First-principles data

| formula | symmetry | case | theory | V/N [Å³ per atom] | expt. |
|---|---|---|---|---|---|
| stannite-type Cu₂HgGeTe₄ | - | - | PET-OMat-S (machine-learned potential) | 29.6 | - |
| hexagonal ordered Mg₀.₂₅Zn₀.₇₅ | P6₃/mmc | - | r2SCAN | 16.1 | - |
| tetragonal Cu₂InBSe₄ | I4̄ | - | HSE06 | 20.8 | - |
| tetragonal CrRh | P4/mmm | - | PET-OMat-S (machine-learned potential) | 13.0 | - |
| tetragonal Bi₂O₂BrI | P4mm | - | PET-OMat-S+D3(BJ) (machine-learned potential) | 22.6 | - |
| orthorhombic Sn₃O₅Te | Pca2₁ | - | r²SCAN+rVV10 | 16.4 | - |
| monoclinic Ni₃Pd₁₁Sb₂ | C2/m | - | r2SCAN | 14.7 | - |
| GeSi6C | R3m | +2.4% uniaxial strain along [1-100] | HSE06 | 18.3 | - |
| tetragonal SrInAlSe₄ | P4/nbm | - | PBEsol | 27.7 | - |
| orthorhombic TiPtAu₂ | Cmcm | - | SOGGA11 | 16.3 | - |
| trigonal MgZr₂Ta₃C₆ | P3̄m1 | - | r2SCAN | 11.9 | - |
| monoclinic C₁₃H₉NO₂ | P2₁ | - | r²SCAN+rVV10 | 9.4 | - |
| In7NAs6 | R3m | -0.8% biaxial strain in the (0001) plane | MACE-MPA-0 (machine-learned potential) | 27.3 | - |
| SrCoGa2 | Cmcm | - | r2SCAN | 20.6 | - |
| rhombohedral Al₂CO | R3̄m | pressurized to 6 GPa | PET-OMAD-S+D3(BJ) (machine-learned potential) | 9.5 | - |
| tetragonal ScSbF₆ | P4₂/mcm | - | r²SCAN+rVV10 | 13.0 | - |
| orthorhombic Y₂SnAs | Cmcm | - | r²SCAN+rVV10 | 26.0 | - |
| trigonal Ta₃Se₂S₄ | P3m1 | - | r²SCAN+rVV10 | 21.1 | - |
| Sc2FeGa4Sn2 | I4/mmm | - | r2SCAN | 18.9 | - |
| orthorhombic CsI₃ | Pnma | - | r²SCAN+rVV10 | 46.4 | volume 47.45 Å³/atom (diffraction) |